Calculated properties

AgAlSnSe4 (space group I-4, tetragonal); LDA; volume per atom: 25.3 Å³/atom
CuRuF7 (space group Imma); r²SCAN; volume per atom: 14.8 Å³/atom
Ge7Si2C (space group R3m, rhombohedral), pressure: 12 GPa; GGA-PBEsol; volume per atom: 17.7 Å³/atom
Th2N2Se (space group P-3m1); r²SCAN; volume per atom: 20.3 Å³/atom
La5Ru3 (space group P-1, triclinic); r²SCAN; volume per atom: 26.9 Å³/atom
Ce2BeS4 (space group P21/m); r²SCAN; volume per atom: 21.6 Å³/atom
alpha-PbO2-type titanium dioxide; r²SCAN; volume per atom: 10.2 Å³/atom; vs measured: TiO2 (P42/mnm): volume = 10.39 Å³/atom (diffraction)
Ba6PTe2I3 (space group C2/m, monoclinic); r2SCAN+rVV10; volume per atom: 41.4 Å³/atom